Computed values

Te2SO7 (Pmn21)
functional: r2SCAN+rVV10 and r2SCAN
remark: signs depend on the cell's orientation
d15 coefficient: 7.3 pC/N
d24 coefficient: 4.3 pC/N
d31 coefficient: 2.8 pC/N
d32 coefficient: 3.0 pC/N
d33 coefficient: 14.8 pC/N

LaSe2 (P21/c), Se vacancy, site 4e at 0.5 0.68 0.38, in the growth that favours it most
functional: r2SCAN+rVV10 with HSE06 band edges
remark: further charges may be stable
defect formation energy ΔHD,q (q = -2, EF = EV): 0.59 eV

BiTiRuO6 (P312)
functional: r2SCAN
pressure coefficient of the highest-frequency mode: 3.0 cm-1/GPa
Grueneisen coefficient of the highest-lying vibrational mode: 0.66
minimum of −∂ln ωi/∂ln V over modes with ωi ≥ 50 cm-1: -0.39
elastic bulk modulus: 143 GPa

Ba2LaInS5 (Cmc21)
functional: r2SCAN+rVV10 and r2SCAN
electron–LO-phonon coupling constant αe: 1.47
polaron binding energy E_pol (electron): 45 meV
electron effective mass including polaronic renormalisation: 0.43 m0
dimensionless Fröhlich hole–phonon coupling constant: 2.79
polaronic binding energy of a hole: 88 meV
mean longitudinal optical phonon energy: 30 meV

K2Fe(HPO4)(H2PO4)F2 (P21)
functional: r2SCAN+U
Curie–Weiss temperature: -1.7 K

cubic Xe(110) covered by cubic FeRh(110)
functional: r2SCAN+rVV10
remark: this method failed a lab check: work of separation
W_sep: 0.204 J/m²

Zn4Ga3 (Immm)
functional: r2SCAN
volume-specific absorption cross-section σ_abs/V of a small sphere in H₂O (400–700 nm): 3.7 μm²/μm³
volume-specific absorption cross-section σ_abs/V of a small sphere in H₂O (700–1350 nm): 0.93 μm²/μm³

crystalline AlW on amorphous ZrO2
functional: r2SCAN with HSE06 band edges
remark: a learned potential made the glass; doubtful
ΦBp: 4.141 eV

Sc2Al4As5Se (C2)
functional: AM05
remark: doubtful: it includes the strain energy of another functional's geometry
formation energy: -0.6 eV atom⁻¹

Cu4TiTe4 (I-42m), P = 8 GPa
functional: PBEsol
minimum optical phonon frequency ω_min at the Γ point (imaginary modes negative): 53.45 cm^-1

tetragonal perovskite BaTiO3
functional: r2SCAN
volume: 13 Å3/atom
experiment: volume = 12.86 Å³/atom (diffraction)

SrCaGaSn (Amm2)
functional: r2SCAN
density of states at the Fermi energy: 0.29 per eV per atom

Na3Ca3AlSb4 (P63mc)
functional: r2SCAN+rVV10 and r2SCAN
electron–LO-phonon coupling constant αe: 0.882
polaron binding energy E_pol (electron): 21 meV
electron effective mass including polaronic renormalisation: 0.47 m0
dimensionless Fröhlich hole–phonon coupling constant: 0.829
polaronic binding energy of a hole: 20 meV
m* (hole polaron): 0.35 m0

KNa2CuH4 (I-4)
functional: r2SCAN
energy separation between the two highest valence bands: 0.58 eV

ErCo3Si2 (Imma)
functional: r2SCAN
silicon electric field gradient (Vzz): -3.33 ×10²¹ V/m²
Si-site field-gradient asymmetry parameter: 0.55

OsBeGe (P4/nmm)
functional: r2SCAN
density ρ: 11.87 g/cc
decomposition energy (negative if stable): 118 meV atom⁻¹
atomisation energy per atom: 5.35 eV atom⁻¹